r2SCAN meta-GGA run on YAg2 (I4/mmm) finished: phonon entropy Sph(50 K) = 21.0 J/(mol K), phonon entropy Sph(100 K) = 56.1 J/(mol K), phonon entropy Sph(200 K) = 102.3 J/(mol K), phonon entropy Sph(298 K) = 131.1 J/(mol K), phonon entropy Sph(600 K) = 182.7 J/(mol K), phonon entropy Sph(1000 K) = 220.8 J/(mol K)
r2SCAN meta-GGA run on La2AgS4 (P21/c) finished: phonon entropy Sph(50 K) = 37.1 J/(mol K), phonon entropy Sph(100 K) = 95.2 J/(mol K), phonon entropy Sph(200 K) = 187.6 J/(mol K), phonon entropy Sph(298 K) = 250.6 J/(mol K), phonon entropy Sph(600 K) = 368.2 J/(mol K), phonon entropy Sph(1000 K) = 456.4 J/(mol K)
r2SCAN meta-GGA run on YPd2B2C (I4/mmm) finished: phonon entropy Sph(50 K) = 13.2 J/(mol K), phonon entropy Sph(100 K) = 44.4 J/(mol K), phonon entropy Sph(200 K) = 102.6 J/(mol K), phonon entropy Sph(298 K) = 147.0 J/(mol K), phonon entropy Sph(600 K) = 237.6 J/(mol K), phonon entropy Sph(1000 K) = 310.2 J/(mol K)
r2SCAN meta-GGA run on LiAsF6·H2O (Imma) finished: phonon entropy Sph(50 K) = 23 J/(mol K), phonon entropy Sph(100 K) = 64 J/(mol K), phonon entropy Sph(200 K) = 145 J/(mol K), phonon entropy Sph(298 K) = 213 J/(mol K), phonon entropy Sph(600 K) = 364 J/(mol K), phonon entropy Sph(1000 K) = 487 J/(mol K)
r2SCAN meta-GGA run on Ge2P2S6 (P21/c) finished: phonon entropy Sph(50 K) = 38 J/(mol K), phonon entropy Sph(100 K) = 104 J/(mol K), phonon entropy Sph(200 K) = 213 J/(mol K), phonon entropy Sph(298 K) = 294 J/(mol K), phonon entropy Sph(600 K) = 455 J/(mol K), phonon entropy Sph(1000 K) = 579 J/(mol K)
r2SCAN meta-GGA run on Cu2As (P4/nmm) finished: phonon entropy Sph(50 K) = 15.0 J/(mol K), phonon entropy Sph(100 K) = 44.4 J/(mol K), phonon entropy Sph(200 K) = 87.9 J/(mol K), phonon entropy Sph(298 K) = 116.1 J/(mol K), phonon entropy Sph(600 K) = 167.4 J/(mol K), phonon entropy Sph(1000 K) = 205.2 J/(mol K)
r2SCAN meta-GGA run on chalcopyrite ZnGeP2 (I-42d) finished: phonon entropy Sph(50 K) = 8.4 J/(mol K), phonon entropy Sph(100 K) = 30.0 J/(mol K), phonon entropy Sph(200 K) = 72.0 J/(mol K), phonon entropy Sph(298 K) = 104.4 J/(mol K), phonon entropy Sph(600 K) = 169.2 J/(mol K), phonon entropy Sph(1000 K) = 219.2 J/(mol K) [measured: standard entropy 121.4 J/(mol K)]
r2SCAN meta-GGA run on triclinic CaGe2O5 finished: phonon entropy Sph(50 K) = 5.6 J/(mol K), phonon entropy Sph(100 K) = 26.4 J/(mol K), phonon entropy Sph(200 K) = 83.2 J/(mol K), phonon entropy Sph(298 K) = 134.4 J/(mol K), phonon entropy Sph(600 K) = 250.4 J/(mol K), phonon entropy Sph(1000 K) = 346.4 J/(mol K)
r2SCAN+U run on BaCaMn2O5 (P4/mmm) finished: phonon entropy Sph(50 K) = 9.0 J/(mol K), phonon entropy Sph(100 K) = 39.6 J/(mol K), phonon entropy Sph(200 K) = 117.0 J/(mol K), phonon entropy Sph(298 K) = 183.6 J/(mol K), phonon entropy Sph(600 K) = 323.1 J/(mol K), phonon entropy Sph(1000 K) = 433.8 J/(mol K)
r2SCAN meta-GGA run on Au3SnP7 (P21/m) finished: phonon entropy Sph(50 K) = 47 J/(mol K), phonon entropy Sph(100 K) = 120 J/(mol K), phonon entropy Sph(200 K) = 241 J/(mol K), phonon entropy Sph(298 K) = 331 J/(mol K), phonon entropy Sph(600 K) = 509 J/(mol K), phonon entropy Sph(1000 K) = 647 J/(mol K)
r2SCAN meta-GGA run on LaNi4B (P6/mmm) finished: phonon entropy Sph(50 K) = 14.4 J/(mol K), phonon entropy Sph(100 K) = 54.0 J/(mol K), phonon entropy Sph(200 K) = 123.6 J/(mol K), phonon entropy Sph(298 K) = 174.0 J/(mol K), phonon entropy Sph(600 K) = 271.8 J/(mol K), phonon entropy Sph(1000 K) = 346.8 J/(mol K)
r2SCAN+rVV10 run on Mn3PSe8 (R-3m) finished: phonon entropy Sph(50 K) = 37 J/(mol K), phonon entropy Sph(100 K) = 126 J/(mol K), phonon entropy Sph(200 K) = 281 J/(mol K), phonon entropy Sph(298 K) = 389 J/(mol K), phonon entropy Sph(600 K) = 590 J/(mol K), phonon entropy Sph(1000 K) = 742 J/(mol K)
r2SCAN meta-GGA run on YTaO4 (P21/c) finished: phonon entropy Sph(50 K) = 7.8 J/(mol K), phonon entropy Sph(100 K) = 29.4 J/(mol K), phonon entropy Sph(200 K) = 77.4 J/(mol K), phonon entropy Sph(298 K) = 118.8 J/(mol K), phonon entropy Sph(600 K) = 208.8 J/(mol K), phonon entropy Sph(1000 K) = 281.4 J/(mol K) [measured: YTaO4 (M' monoclinic, P2/c): standard entropy 115.6 J/(mol K) (powder, 298 K, cryogenic heat capacity measurements)]
r2SCAN+rVV10 run on diindium pentatelluride(I) (In2Te5) finished: phonon entropy Sph(50 K) = 75.6 J/(mol K), phonon entropy Sph(100 K) = 161.0 J/(mol K), phonon entropy Sph(200 K) = 269.5 J/(mol K), phonon entropy Sph(298 K) = 336.7 J/(mol K), phonon entropy Sph(600 K) = 457.1 J/(mol K), phonon entropy Sph(1000 K) = 546.0 J/(mol K)
r2SCAN meta-GGA run on SrMg2F6 (P-31m) finished: phonon entropy Sph(50 K) = 14.4 J/(mol K), phonon entropy Sph(100 K) = 53.1 J/(mol K), phonon entropy Sph(200 K) = 136.8 J/(mol K), phonon entropy Sph(298 K) = 206.1 J/(mol K), phonon entropy Sph(600 K) = 348.3 J/(mol K), phonon entropy Sph(1000 K) = 459.9 J/(mol K)
r2SCAN+rVV10 run on Mg(BF4)2 (C2/m) finished: phonon entropy Sph(50 K) = 24 J/(mol K), phonon entropy Sph(100 K) = 67 J/(mol K), phonon entropy Sph(200 K) = 147 J/(mol K), phonon entropy Sph(298 K) = 213 J/(mol K), phonon entropy Sph(600 K) = 363 J/(mol K), phonon entropy Sph(1000 K) = 491 J/(mol K)
r2SCAN meta-GGA run on Y4Zr3O12 (P-1) finished: phonon entropy Sph(50 K) = 15 J/(mol K), phonon entropy Sph(100 K) = 76 J/(mol K), phonon entropy Sph(200 K) = 226 J/(mol K), phonon entropy Sph(298 K) = 359 J/(mol K), phonon entropy Sph(600 K) = 648 J/(mol K), phonon entropy Sph(1000 K) = 882 J/(mol K)
r2SCAN+U run on Sr7Mn4O15 (P21/c) finished: phonon entropy Sph(50 K) = 39 J/(mol K), phonon entropy Sph(100 K) = 146 J/(mol K), phonon entropy Sph(200 K) = 372 J/(mol K), phonon entropy Sph(298 K) = 559 J/(mol K), phonon entropy Sph(600 K) = 957 J/(mol K), phonon entropy Sph(1000 K) = 1274 J/(mol K)
r2SCAN+rVV10 run on MnSbSe2Br (Pnma) finished: phonon entropy Sph(50 K) = 33.0 J/(mol K), phonon entropy Sph(100 K) = 86.0 J/(mol K), phonon entropy Sph(200 K) = 160.0 J/(mol K), phonon entropy Sph(298 K) = 207.5 J/(mol K), phonon entropy Sph(600 K) = 293.0 J/(mol K), phonon entropy Sph(1000 K) = 356.5 J/(mol K)
r2SCAN meta-GGA run on rhombohedral lanthanum tungsten nitride (LaWN3) finished: phonon entropy Sph(50 K) = 9.5 J/(mol K), phonon entropy Sph(100 K) = 32.5 J/(mol K), phonon entropy Sph(200 K) = 75.5 J/(mol K), phonon entropy Sph(298 K) = 110.5 J/(mol K), phonon entropy Sph(600 K) = 185.0 J/(mol K), phonon entropy Sph(1000 K) = 245.5 J/(mol K)
r2SCAN+rVV10 run on Sn2(SO4)3 (R-3) finished: phonon entropy Sph(50 K) = 32 J/(mol K), phonon entropy Sph(100 K) = 99 J/(mol K), phonon entropy Sph(200 K) = 219 J/(mol K), phonon entropy Sph(298 K) = 316 J/(mol K), phonon entropy Sph(600 K) = 541 J/(mol K), phonon entropy Sph(1000 K) = 736 J/(mol K)
r2SCAN+U run on cobalt(III) phosphate (CoPO4) (Pna21) finished: phonon entropy Sph(50 K) = 15.0 J/(mol K), phonon entropy Sph(100 K) = 37.2 J/(mol K), phonon entropy Sph(200 K) = 79.2 J/(mol K), phonon entropy Sph(298 K) = 114.0 J/(mol K), phonon entropy Sph(600 K) = 194.4 J/(mol K), phonon entropy Sph(1000 K) = 264.0 J/(mol K)
r2SCAN meta-GGA run on Li4TaN3 (Ibca) finished: phonon entropy Sph(50 K) = 4.8 J/(mol K), phonon entropy Sph(100 K) = 20.8 J/(mol K), phonon entropy Sph(200 K) = 68.8 J/(mol K), phonon entropy Sph(298 K) = 117.6 J/(mol K), phonon entropy Sph(600 K) = 232.0 J/(mol K), phonon entropy Sph(1000 K) = 328.0 J/(mol K)
r2SCAN+rVV10 run on BiSe2 (C2/m) finished: phonon entropy Sph(50 K) = 26.4 J/(mol K), phonon entropy Sph(100 K) = 60.3 J/(mol K), phonon entropy Sph(200 K) = 105.6 J/(mol K), phonon entropy Sph(298 K) = 134.1 J/(mol K), phonon entropy Sph(600 K) = 185.7 J/(mol K), phonon entropy Sph(1000 K) = 223.8 J/(mol K)
r2SCAN meta-GGA run on Nb3Al2C (P4132) finished: phonon entropy Sph(50 K) = 4.8 J/(mol K), phonon entropy Sph(100 K) = 28.2 J/(mol K), phonon entropy Sph(200 K) = 85.2 J/(mol K), phonon entropy Sph(298 K) = 132.0 J/(mol K), phonon entropy Sph(600 K) = 226.2 J/(mol K), phonon entropy Sph(1000 K) = 300.6 J/(mol K)
r2SCAN meta-GGA run on moganite (SiO2) (C2/c) finished: phonon entropy Sph(50 K) = 2.7 J/(mol K), phonon entropy Sph(100 K) = 9.6 J/(mol K), phonon entropy Sph(200 K) = 26.1 J/(mol K), phonon entropy Sph(298 K) = 41.4 J/(mol K), phonon entropy Sph(600 K) = 78.9 J/(mol K), phonon entropy Sph(1000 K) = 112.5 J/(mol K) [measured: SiO2 (phase not stated): standard entropy 41.8 J/(mol K) (298 K)]
r2SCAN meta-GGA run on CrAsTe (P213) finished: phonon entropy Sph(50 K) = 8.7 J/(mol K), phonon entropy Sph(100 K) = 32.1 J/(mol K), phonon entropy Sph(200 K) = 72.0 J/(mol K), phonon entropy Sph(298 K) = 99.0 J/(mol K), phonon entropy Sph(600 K) = 149.7 J/(mol K), phonon entropy Sph(1000 K) = 187.5 J/(mol K)
r2SCAN meta-GGA run on LaCoAl4 (Pmma) finished: phonon entropy Sph(50 K) = 9.6 J/(mol K), phonon entropy Sph(100 K) = 40.8 J/(mol K), phonon entropy Sph(200 K) = 107.4 J/(mol K), phonon entropy Sph(298 K) = 157.8 J/(mol K), phonon entropy Sph(600 K) = 256.2 J/(mol K), phonon entropy Sph(1000 K) = 331.2 J/(mol K)
r2SCAN meta-GGA run on MnRhAs (P-62m) finished: phonon entropy Sph(50 K) = 10.5 J/(mol K), phonon entropy Sph(100 K) = 35.4 J/(mol K), phonon entropy Sph(200 K) = 76.5 J/(mol K), phonon entropy Sph(298 K) = 104.1 J/(mol K), phonon entropy Sph(600 K) = 154.8 J/(mol K), phonon entropy Sph(1000 K) = 192.6 J/(mol K)
r2SCAN meta-GGA run on K2Zn3O4 (C2/c) finished: phonon entropy Sph(50 K) = 19.8 J/(mol K), phonon entropy Sph(100 K) = 70.2 J/(mol K), phonon entropy Sph(200 K) = 163.8 J/(mol K), phonon entropy Sph(298 K) = 234.9 J/(mol K), phonon entropy Sph(600 K) = 378.9 J/(mol K), phonon entropy Sph(1000 K) = 489.6 J/(mol K)
r2SCAN meta-GGA run on V3Se4 (C2/m) finished: phonon entropy Sph(50 K) = 15.4 J/(mol K), phonon entropy Sph(100 K) = 63.7 J/(mol K), phonon entropy Sph(200 K) = 153.3 J/(mol K), phonon entropy Sph(298 K) = 216.3 J/(mol K), phonon entropy Sph(600 K) = 333.9 J/(mol K), phonon entropy Sph(1000 K) = 422.1 J/(mol K)
r2SCAN meta-GGA run on CuIrF6 (P-1) finished: phonon entropy Sph(50 K) = 16.8 J/(mol K), phonon entropy Sph(100 K) = 54.4 J/(mol K), phonon entropy Sph(200 K) = 129.6 J/(mol K), phonon entropy Sph(298 K) = 189.6 J/(mol K), phonon entropy Sph(600 K) = 315.2 J/(mol K), phonon entropy Sph(1000 K) = 413.6 J/(mol K)